AgTcO4 (scheelite, I41/a, 24 atoms per cell, X-ray diffraction) | lab-measured | conventional cell volume 336 Å³
V3Si (Cr3Si type, Pm-3n, 8 atoms per cell, annealed) | lab-measured | conventional cell volume 106 Å³
Ba3V2O8 (R-3m, hexagonal axes, Z = 3, diffraction) | lab-measured | conventional cell volume 619 Å³
ErH3O3 (P63/m, Z = 2, diffraction) | lab-measured | conventional cell volume 119 Å³
H16C12N4Cl2O5 (P-1, 78 atoms per cell, 180 K, diffraction) | lab-measured | conventional cell volume 774 Å³
SmCu2Ge2 (I4/mmm, Z = 2, single crystal, 295 K, single-crystal X-ray diffraction) | lab-measured | conventional cell volume 172 Å³
V (Im-3m, 2 atoms per cell, diffraction) | lab-measured | conventional cell volume 28 Å³
CeB2Ir3 (P6/mmm, Z = 1, diffraction) | lab-measured | conventional cell volume 81 Å³